PET-OMAD-S+D3(BJ) (machine-learned potential) run on IGZO (space group R3m), -2% uniaxial strain along [0001] finished: volume per atom = 11.4 Å³ per atom
r2SCAN+rVV10 run on PbCeAg2Br8 (space group P-1) finished: volume per atom = 31.6 Å³ per atom
r2SCAN+rVV10 run on ZnAt2 (space group P42/nmc) finished: volume per atom = 38.7 Å³ per atom
PBEsol run on Ti2Nb5Mo (space group I4/mmm) finished: volume per atom = 16.9 Å³ per atom
PBEsol run on Rb2MoOCl5 (space group I4mm) finished: volume per atom = 26.6 Å³ per atom
optPBE-vdW run on Ga3AlP2Sb2 (space group P3m1), -2% uniaxial strain along [11-20] finished: volume per atom = 25.4 Å³ per atom
r2SCAN run on Ni2Ru2Rh (space group C2/m) finished: volume per atom = 12.4 Å³ per atom
r2SCAN run on CaLaS2 (space group P4/mmm) finished: volume per atom = 24.5 Å³ per atom
revTPSS run on NbS2Cl2 (space group C2/m) (remark: it relaxed far from the starting structure) finished: volume per atom = 28.8 Å³ per atom; vs lab value: volume 21.75 Å³/atom (diffraction)
r2SCAN run on Cs2PdF3Br (space group Amm2) finished: volume per atom = 26.0 Å³ per atom
PBEsol+D3(BJ) run on H2GaCl5 (space group P1) finished: volume per atom = 21.3 Å³ per atom
r2SCAN run on CrPd4Au2 (space group P1) finished: volume per atom = 15.6 Å³ per atom